## CsAuO (I4/mmm)
r2SCAN+rVV10 results
pressure coefficient of the mean refractive index: 29.04 10⁻³ per GPa
maximum stress-optic constant C: 24.8 per TPa
maximum M_2 (longitudinal acoustic mode): 56.36 10⁻¹⁵ s³/kg
maximum n⁷p²/(ρv) for Brillouin scattering: 370 10⁻⁹ m² s/kg

## ScPtGe (Pnma)
DFT-r2SCAN results
ρ: 9.97 g/cc
energy of cohesion: 5.68 eV/atom
DOS at E_F: 0.366 per eV per atom

## HfC (P6₃mc)
DFT-PBE results
remark: doubtful
static dielectric constant κ: 21.1

## BaLu2HfO6 (P21)
DFT-HSE06 results
total magnetic moment per atom: 0.00 μ_B/atom

## EuNiAs (P6₃/mmc)
DFT-r2SCAN results
ρ: 7.88 g/cc
formation energy with respect to competing phases: -18 meV/atom
energy of cohesion: 4.21 eV/atom
DOS at E_F: 1.19 per eV per atom

## CoSi₂ (Cmce)
DFT-r2SCAN results
ρ: 5.21 g/cc
formation energy with respect to competing phases: 61 meV/atom
energy of cohesion: 5.03 eV/atom
DOS at E_F: 0.23 per eV per atom
measured: CoSi2 (CaF2 type, Fm-3m): density 4.92 g/cm³; CoSi2 (Fm-3m): cohesive energy 341.1 kcal/mol (latent heat of sublimation)

## NiB (Cmcm), -0.8% (100) biaxial strain
DFT-r2SCAN results
mean atomic volume: 7.8 Å3/atom
measured: unstrained NiB (Cmcm): volume 8.02 Å³/atom (diffraction)

## CdPdIr₂O₆ (Cmmm)
DFT-r2SCAN results
calculated VBM–CBM gap: 0.00 eV